First-principles data

LDA run on KLiTe (No. 129) finished: atomic volume = 27.4 Å³/atom [lab value: volume 30.12 Å³/atom (diffraction)]
r2SCAN run on Sm2Mg7Bi2Sb5 (P-3m1) finished: atomic volume = 28.0 Å³/atom
HSE06 run on defect chalcopyrite CdIn2Te4 (I-4) finished: atomic volume = 36.4 Å³/atom [lab value: volume 34.10 Å³/atom (diffraction)]
PBE run on Rb₂TlSn₄ (No. 107) finished: atomic volume = 44.8 Å³/atom
PBE run on In₂ScN₃ (No. 164) finished: atomic volume = 12.5 Å³/atom
vdW-DF-cx run on TlTaS2 (P-6m2) finished: atomic volume = 21.6 Å³/atom
r2SCAN+rVV10 run on MgZr₂CF₄ (No. 166) finished: atomic volume = 12.0 Å³/atom
r2SCAN run on BaNiP₂ (No. 63) finished: atomic volume = 22.1 Å³/atom
PBEsol run on AgCuSn (No. 160) finished: atomic volume = 17.8 Å³/atom
LDA run on MoNbAlC (No. 187) finished: atomic volume = 13.5 Å³/atom
r2SCAN+rVV10 run on zinc-blende GaAs (F-43m) finished: atomic volume = 22.5 Å³/atom [lab value: volume 22.59 Å³/atom (diffraction)]
r2SCAN+rVV10 run on RuP2O7 (P21) finished: atomic volume = 12.5 Å³/atom
r2SCAN run on LiSn₂P₂ (No. 166) finished: atomic volume = 22.1 Å³/atom
PBEsol run on Ba₂N (No. 166), +1% biaxial strain in the (0001) plane finished: atomic volume = 33.9 Å³/atom [lab value: unstrained Ba2N (R-3m): volume 35.03 Å³/atom (293 K, diffraction)]
r2SCAN+rVV10 run on Zr₂B₂Se (No. 194) finished: atomic volume = 13.8 Å³/atom
r2SCAN+rVV10 run on Li₅MgSnSb (No. 160) finished: atomic volume = 18.4 Å³/atom
PBEsol run on alpha-LiAlO₂ (No. 166) finished: atomic volume = 8.1 Å³/atom [lab value: LiAlO2 (P41212): volume 10.52 Å³/atom (diffraction)]
r2SCAN+U run on Cs₂MnSnCl₆ (No. 225) finished: atomic volume = 30.5 Å³/atom
PBE run on LaOsP (No. 129) finished: atomic volume = 22.4 Å³/atom
PBEsol run on cubic BaF₂ finished: atomic volume = 19.5 Å³/atom [lab value: volume 19.86 Å³/atom (diffraction)]
r2SCAN+U run on Ac₄NiPdO₈ (No. 65) finished: atomic volume = 15.1 Å³/atom
PBEsol run on ThNbB₄ (No. 191) finished: atomic volume = 10.9 Å³/atom
r2SCAN run on Li8Sr2Cu3N5 (Cmmm) finished: atomic volume = 13.1 Å³/atom
r2SCAN+rVV10 run on K₂HgSnTe₄ (No. 121) finished: atomic volume = 33.8 Å³/atom